Calculated properties

r2SCAN run on Hf4BiAsP2 in P-6m2, No. 187 finished: DOS at E_F with SOC = 0.19 per eV per atom
HSE06+D3 run on InSbS2Se in P2_1/m, No. 11, ultrathin sheet, 1-layer-thick film finished: cleaving energy = 0.34 J/m2
HSE06 with spin–orbit coupling run on Zn2PdO4 in Imma, No. 74 finished: intrinsic electrical conductivity in the a direction divided by the relaxation time at 900 K = 0.00079 ×10¹⁸ per Ω m s, σ_bb/τ at zero doping and T = 900 K = 0.00043 ×10¹⁸ per Ω m s, undoped electrical conductivity over relaxation time along the c axis at 900 K = 0.00046 ×10¹⁸ per Ω m s
r2SCAN+U+rVV10 run on K3Na3CrBr8 in C2/m, No. 12 finished: theoretical minimum direct band gap = 1.43 eV
r2SCAN run on arsenopyrite-type rhodium diantimonide finished: bulk modulus divided by modulus of rigidity = 1.67, longitudinal speed of sound = 4.87 km s⁻¹, transverse sound velocity = 2.81 km s⁻¹, average sound velocity = 3.12 km s⁻¹, θ_Debye = 331 K, minimum lattice thermal conductivity = 0.74 W/m-K
r2SCAN run on double perovskite Ba2YSbO6 in Fm-3m, No. 225, (100) slab, YSbO4-terminated, with O beneath, from the bulk band edges finished: surface electron affinity (EA) = 0.81 eV
r2SCAN+rVV10 run on LaCoIn2Bi in P4/mmm, No. 123 finished: rigidity modulus = 26.1 GPa, modulus of elasticity = 69.6 GPa, Poisson's ratio = 0.33, theoretical density = 8.38 g/cm³, bulk modulus = 69.4 GPa, universal anisotropy = 1.5
r2SCAN run on Hf3Ti3In2 in Pmmm, No. 47 finished: C11 = 141 GPa, C12 = 82.1 GPa, C13 = 85.3 GPa, C22 = 140 GPa, C23 = 75.9 GPa, C33 = 142 GPa
rVV10 run on C6H5NO2 in P-1, No. 2, at a pressure of 0.5 GPa finished: cell volume per atom = 9.0 Å^3/atom [experimental value: C6H5NO2 (P-1) at ambient pressure: volume = 9.83 Å³/atom (293 K, diffraction)]
r2SCAN run on CaZn7O8 in P3m1, No. 156, +2.25% (10-10) biaxial strain (remark: without LO-TO splitting) finished: highest Γ-point phonon frequency = 551 cm^-1
PBEsol run on C15 ZrCr2 in Fd-3m, -1.5% biaxial strain in the (111) plane finished: DOS within ~0.2 eV of E_F = 0.667 states/eV per atom, E_strain = 5.215 meV per atom, mean in-plane stress σ_∥ (positive = tensile) = -3.903 GPa
PBEsol run on Ba2Se3 in I4_1md, No. 109, (110) slab, film thickness 12.8 Å finished: surface electron affinity (EA) = 3.57 eV
LDA run on CsMgSb in P4/nmm, No. 129 finished: θ_D from the mean sound velocity = 180.1 K
MACE-MPA-0 (machine-learned potential) run on Y2HfTaZn12 in P-6m2, No. 187 finished: ΔH_f = -0.19 eV atom⁻¹
r2SCAN run on HfReN3 in Cmcm, No. 63, (132) slab finished: work function = 4.16 eV
PBEsol run on In3GaP3As in Pm finished: cell volume per atom = 24.6 Å^3/atom
r2SCAN run on In3Al2P4Sb in Cm, No. 8, neutral In vacancy (V_In) (site 3 of 3), 30-site supercell (remark: doubtful) finished: net magnetic moment of the simulation cell (spin only) = 1 Bohr magnetons
r2SCAN+rVV10 run on C18H14MnN8O4 in P-1, No. 2 finished: C24 = -3.9 GPa, C25 = -2.4 GPa, C26 = -9.2 GPa, C34 = -2.3 GPa, C35 = -10.4 GPa, C36 = -2.5 GPa
r2SCAN run on Mg4Pd3Cu in R-3m, No. 166 finished: bulk elastic modulus = 96 GPa
r2SCAN run on Na2Li2NpO4 in C2/m finished: net spin moment = 0.00 Bohr magnetons per atom
r2SCAN with HSE06 band edges run on YCuOSe in P4/nmm, No. 129, Cu vacancy (V_Cu), growth conditions most conducive to defect formation finished: defect formation energy with E_F halfway between the VBM and CBM = -0.48 eV
r2SCAN+rVV10 run on C7H9Cl3GaN in P-1, No. 2 finished: electron effective mass m* = 11.00 mₑ
r2SCAN run on La(H2PO2)3 (lanthanum hypophosphite) in P-1, No. 2, evaluated at temperature T = 300 K finished: third-order force as a percentage of the second-order force for classical thermal displacements = 16
r2SCAN run on Li2Ta4O11 in R-3c, No. 167 finished: avg. on-site spring constant k of Li = 33 N/m, avg. on-site spring constant k of Ta = 500 N/m, avg. on-site spring constant k of O = 244 N/m